First-principles data

| Crystal | Symmetry | Case | Theory | Volume [Å³ per atom] | experiment |
|---|---|---|---|---|---|
| SrMg$_{2}$F$_{6}$ | P$\bar{3}$1m, no. 162 | - | PET-MAD-S 1.6+D3(BJ) (machine-learned potential) | 13.5 | - |
| Pt$_{2}$GaCrO$_{8}$ | Cmmm, no. 65 | - | r²SCAN | 10.3 | - |
| CuCrO2 | P63/mmc | - | GGA-PBEsol | 10.8 | volume 10.92 Å³/atom (diffraction) |
| TaNbIr6 | P4/mmm | - | r²SCAN | 14.8 | - |
| HfWO$_{5}$ | Pm, no. 6 | +1% equibiaxial strain in (001) | PET-OMat-S (machine-learned potential) | 13.5 | - |
| r-BN | R3m | at 4 GPa | GFN1-xTB (tight binding) | 8.0 | BN (F-43m) at ambient pressure: volume 5.91 Å³/atom (diffraction) |
| Cs$_{3}$CeAc$_{3}$Te$_{8}$ | R$\bar{3}$m, no. 166 | - | r²SCAN+rVV10 | 47.3 | - |
| PbZn$_{4}$S$_{4}$Te | R3m, no. 160 | - | LDA | 22.5 | - |
| VSCl | P2$_{1}$/m, no. 11 | - | r²SCAN+rVV10 | 19.9 | - |
| YHfCo$_{2}$ | P4/mmm, no. 123 | - | r²SCAN | 17.4 | - |
| ordered As$_{2}$Se$_{1.5}$Te$_{1.5}$ | Cm, no. 8 | - | PET-OMat-S+D3(BJ) (machine-learned potential) | 25.0 | - |
| YMg3Ni2 | C2/m | - | r²SCAN | 20.0 | - |
| Ga3Al2As4Sb | C2 | - | GFN1-xTB (tight binding) | 23.9 | - |
| Cu$_{2}$ZrTe$_{2}$S | C2/m, no. 12 | - | r²SCAN | 24.1 | - |
| ThK2Br6 | No. 162 | -1% uniaxial strain along [11-20] | HSE06+D3(BJ) | 37.6 | - |
| CsMg4SbAs2 | P4/mmm | - | r²SCAN | 28.9 | - |